{"compound": "CSi3Ta5", "space_group": "P63/mcm, #193", "method": "r2SCAN meta-GGA", "calculated Eg [eV]": 0.0}
{"compound": "ClKO3 phase II", "system": "cell parameters taken from KO3Br", "observed": "unstrained ClKO3 (P21/m): band gap 8.0 eV (reflection and photoemission yield spectra)", "method": "revPBE", "remark": "doubtful: it relaxed to a cell whose proportions differ from the given one's by over 8%", "calculated Eg [eV]": 5.1}
{"compound": "Cu3Gd2", "space_group": "I4/mmm, #139", "method": "r2SCAN meta-GGA", "calculated Eg [eV]": 0.0}
{"compound": "BaCl4Sn", "space_group": "Amm2, #38", "method": "HSE06 hybrid DFT", "calculated Eg [eV]": 4.0}
{"compound": "YO(OH)", "space_group": "Pmn21", "method": "r2SCAN+rVV10", "calculated Eg [eV]": 5.4}
{"compound": "BeC2N2", "space_group": "P-43m, #215", "method": "HSE06 hybrid DFT", "calculated Eg [eV]": 7.8}
{"compound": "half-Heusler titanium cobalt antimonide", "system": "ε_biax = +2.4% in the (001) plane", "method": "DFT (PBEsol)", "calculated Eg [eV]": 0.9}
{"compound": "Sr2HfSnO6", "space_group": "I4/m", "method": "HSE06@PBE", "calculated Eg [eV]": 6.0}